Simulation summary

When monoclinic Gd2SiO5 is calculated with an estimate of Ce³⁺'s light (r²SCAN+U ΔSCF and a learned potential's force constants), the estimated Stokes shift of the Ce³⁺ emission is 0.17 eV and the estimated FWHM of each of the two Ce³⁺ emission bands at 300 K is 167 meV.